DFT results

Sr2PF [Pmmn] was studied in r²SCAN, harmonic, at constant volume, where its isochoric heat capacity at 298 K from r2SCAN harmonic lattice dynamics equals 94.0 J/(mol K).
The (11-20) surface of rhombohedral Co3Pt3Ni [R3m, rhombohedral] (4.0-Å-thick slab) was studied in PBEsol+DMFT, where its γ equals 225.05 mJ/(mol K²).
hexagonal BaC8 [P6/mmm, hexagonal] was studied in r²SCAN, where its E above hull equals 8 meV atom⁻¹, its E_coh equals 7.10 eV/atom, its electronic DOS g(EF) equals 0.21 per eV per atom, its γ_band equals 4.50 mJ/(mol K²) and its mass density equals 3.44 g/cc.
orthorhombic ScRuGa [Imma, orthorhombic] was studied in r²SCAN, where its E above hull equals 37 meV atom⁻¹, its E_coh equals 5.02 eV/atom, its electronic DOS g(EF) equals 0.57 per eV per atom, its γ_band equals 4.02 mJ/(mol K²) and its mass density equals 7.29 g/cc.
B20 manganese monosilicide (MnSi) (under 5 GPa) was studied in PBEsol+DMFT, where its γ equals 9.794 mJ/(mol K²). In experiments on MnSi (B20, P213) at ambient pressure, the Sommerfeld coefficient is 36 mJ/(mol K²) (helical magnetic state).
Within r²SCAN, harmonic, monoclinic Sc8As4S3 [C2/m, monoclinic] is found to have a r2SCAN first phonon gap ω_top/ω_bottom (no gap = 1) of 1, a zero-point energy (r2SCAN) of 37.6 meV atom⁻¹ and a r2SCAN vibrational entropy at 298 K of 424 J/(mol K).
Sc2Cu3Ga [R-3m] was studied in r²SCAN, where its E above hull equals 31 meV atom⁻¹, its E_coh equals 4.13 eV/atom, its electronic DOS g(EF) equals 0.57 per eV per atom, its γ_band equals 8.04 mJ/(mol K²) and its mass density equals 6.35 g/cc.
tetragonal Ba4CuAgAu2O8 [I4/mmm, tetragonal] was studied in PBEsol+DMFT, where its γ equals 36.50 mJ/(mol K²).
orthorhombic CaLaCu2Ge4 [Amm2, orthorhombic] was studied in r²SCAN, where its E above hull equals 28 meV atom⁻¹, its E_coh equals 4.22 eV/atom, its electronic DOS g(EF) equals 0.30 per eV per atom, its γ_band equals 5.76 mJ/(mol K²) and its mass density equals 6.30 g/cc.
Within PBEsol+DMFT, the (101) surface of tetragonal FeCo2Al3 [P4/mmm, tetragonal] (8.0-Å-thick slab) is found to have a γ of 45.498 mJ/(mol K²).
Mg5MnSb4 [P3m1] was studied in r²SCAN+rVV10, where its phonon contribution to the entropy (T = 50 K) equals 54 J/(mol K), its phonon contribution to the entropy (T = 100 K) equals 144 J/(mol K), its phonon contribution to the entropy (T = 200 K) equals 283 J/(mol K), its phonon contribution to the entropy (T = 298 K) equals 375 J/(mol K), its phonon contribution to the entropy (T = 600 K) equals 544 J/(mol K) and its phonon contribution to the entropy (T = 1000 K) equals 671 J/(mol K).
Within r²SCAN, MnP-type nickel monosilicide (NiSi) [Pnma, orthorhombic] is found to have an E above hull of 0.0 meV atom⁻¹, an E_coh of 5.14 eV/atom, an electronic DOS g(EF) of 0.25 per eV per atom, a γ_band of 1.18 mJ/(mol K²) and a mass density of 6.06 g/cc. Experiment gives it a Sommerfeld coefficient of 1.73 mJ/(mol K²) and a density of 5.86 g/cm³ (B31 (MnP type)).